{"compound": "Sr-Ru-Ga compound Sr3Ru4Ga4", "space_group": "I-43m", "method": "r2SCAN", "imaginary part of the interband dielectric function at 0.5 eV": 65, "imaginary part of the interband dielectric function at 0.75 eV": 68, "imaginary part of the interband dielectric function at 1 eV": 48, "imaginary part of the interband dielectric function at 1.25 eV": 41, "imaginary part of the interband dielectric function at 1.5 eV": 27, "imaginary part of the interband dielectric function at 2 eV": 12}
{"compound": "K2AuBr4 (potassium gold bromide)", "space_group": "P4/mmm", "method": "r2SCAN", "lattice constant a [Å]": 7.491, "lattice parameter c [Å]": 4.274, "mass per unit volume [g/cm3]": 4.118, "mean nearest-neighbor separation [Å]": 2.814, "average Br nearest-neighbor distance [Å]": 2.578}
{"compound": "Ru3Al2Ge (ruthenium aluminum germanide)", "space_group": "Cmmm", "method": "r2SCAN", "real permittivity ε′ at 633 nm": 2.8, "ε2 at 633 nm": 4.7}
{"compound": "C12H18Dy2N2NiO20", "space_group": "P-1", "method": "r2SCAN+U+rVV10", "shortest H–O distance [Å]": 0.97, "shortest N–H distance [Å]": 1.01, "shortest H–C distance [Å]": 1.09, "shortest C–O distance [Å]": 1.25, "shortest Ni–O distance [Å]": 2.05, "shortest Dy–O distance [Å]": 2.25}
{"compound": "Hf3SSe2Te3", "space_group": "P3m1", "system": "-4.5% biaxial strain in the (0001) plane, other dimensions held", "method": "HSE06+D3(BJ)", "average DOS within approximately ±0.2 eV of the Fermi level [states/eV per atom]": 0.208, "energy relative to the unstrained structure [meV per atom]": 45.75, "average in-plane normal stress (+ tensile, − compressive) [GPa]": -7.202}
{"compound": "Cs4K2CuSi2O8", "space_group": "P42/mnm", "method": "r2SCAN", "ΔHf [eV per atom]": -2.16}
{"compound": "1T-TiTe2", "space_group": "P-3m1", "system": "+4.5% shear strain between [1-100] and [11-20]", "method": "LDA", "average DOS within approximately ±0.2 eV of the Fermi level [states/eV per atom]": 0.490, "mean Fermi velocity ⟨vF⟩ [10⁵ m/s]": 4.483, "energy relative to the unstrained structure [meV per atom]": 5.770, "τ_shear [GPa]": 1.617}
{"compound": "PtNiCuAl3", "space_group": "Amm2", "method": "r2SCAN+rVV10", "average DOS within approximately ±0.2 eV of the Fermi level [states/eV per atom]": 0.302}
{"compound": "Pb2RhF8", "space_group": "P-1", "method": "r2SCAN", "energy above the hull (EAH) [meV per atom]": 5, "energy of cohesion [eV per atom]": 3.86, "mass per unit volume [g/cm3]": 6.33, "heat of formation with spin-orbit effects included [eV per atom]": -2.145}
{"compound": "SbAs2P", "space_group": "Pm", "method": "r2SCAN+rVV10", "average frequency weighted by the Sb partial VDOS [cm⁻¹]": 109, "average frequency weighted by the As partial VDOS [cm⁻¹]": 147, "average frequency weighted by the P partial VDOS [cm⁻¹]": 257}
{"compound": "Sr5Ga2Sb (strontium gallium antimonide)", "space_group": "I4/mcm", "method": "r2SCAN", "saturation magnetic polarisation Js [T]": 0.096, "P(EF) [%]": 44}
{"compound": "ZrVO2Cl2", "space_group": "Pmm2", "method": "HSE06", "largest sphere-integrated V moment magnitude [Bohr magnetons]": 2.19}
{"compound": "AlSbI6", "space_group": "C2/m", "method": "r2SCAN+rVV10", "ΔHf [eV per atom]": -0.55}
{"compound": "C20H36BrCuN4", "space_group": "I-4m2", "method": "r2SCAN+rVV10", "C11 [GPa]": 20.3, "C12 [GPa]": 11.5, "C13 [GPa]": 7.0, "C33 [GPa]": 15.6, "C44 [GPa]": 3.0, "C66 [GPa]": 6.1}
{"compound": "ZnNiCr4S8", "space_group": "F-43m", "method": "r2SCAN", "conduction-band effective mass [mₑ]": 3.30}
{"compound": "Ti4O (titanium oxide)", "space_group": "Pmmm", "method": "r2SCAN", "ΔHf [eV per atom]": -1.21}
{"compound": "barium manganese fluoride (BaMnF4)", "space_group": "Cmc21", "method": "HSE06, Reuss's bound, as under hydrostatic pressure", "bulk modulus B [GPa]": 54}
{"compound": "Cs2UI2Cl4", "space_group": "I4/mmm", "method": "r2SCAN+U", "magnitude of the spin contribution to the uranium magnetic moment in the presence of SOC [Bohr magnetons]": 1.74, "spin contribution to the total magnetic moment with SOC [μB per formula unit]": 1.88}
{"compound": "YZrTe3", "space_group": "P21/m", "method": "r2SCAN+rVV10", "ΔHf [eV per atom]": -1.29}
{"compound": "MgNb2Rh3Sb3 (magnesium niobium rhodium antimonide)", "space_group": "Cc", "method": "r2SCAN", "volume per atom [Å^3/atom]": 19.7}
{"compound": "Ti-Pd compound Ti3Pd5", "space_group": "P4/mmm", "method": "r2SCAN", "⟨q_Bader⟩(Ti) [e]": 1.53, "⟨q_Bader⟩(Pd) [e]": -0.92}
{"compound": "CuCoMnO4", "space_group": "C2221", "method": "r2SCAN", "Curie–Weiss θ [K]": -281}
{"compound": "2H-ScCuO2", "space_group": "P63/mmc", "system": "+3.6% shear strain between [1-100] and [11-20]", "method": "DD-r2SCANH", "calculated Eg^dir [eV]": 4.043, "observed": "unstrained ScCuO2 (3-layer polytype, R-3m): optical gap = 3.88 eV (powder, UV-vis absorption spectra)"}
{"compound": "La2MgNbO6", "space_group": "P21/c", "method": "r2SCAN", "Mg quadrupolar coupling constant CQ (absolute value) [MHz]": 1.04, "highest Mg NQR frequency [MHz]": 0.276, "main component Vzz of the EFG tensor at Nb [×10²¹ V/m²]": -9.40, "Nb quadrupolar asymmetry parameter ηQ": 0.07, "Nb quadrupolar coupling constant CQ (absolute value) [MHz]": 72.7, "highest Nb NQR frequency [MHz]": 12.1}